First-principles data

In the lab, GaSe (P-6m2) shows a surface ionisation energy of 5.4 eV (ultraviolet photoemission in ultrahigh vacuum). According to r2SCAN+D3(BJ), a sheet of gamma′-GaSe in R-3m (2 layers) has a valence band maximum below the vacuum level of 5.66 eV. At the r2SCAN level, Zn$_{4}$Au$_{3}$MgSr$_{2}$ in P-4m2 shows a zz component of the Sr electric-field-gradient tensor in its principal axis system of 3.25 ×10²¹ V/m², an asymmetry parameter η of the Sr EFG tensor of 0.37, an abs(C$_{Q}$) for Sr of 24.0 MHz, a highest Sr NQR frequency of 3.95 MHz, a zz component of the Mg electric-field-gradient tensor in its principal axis system of -0.48 ×10²¹ V/m² and an asymmetry parameter η of the Mg EFG tensor of 0.00.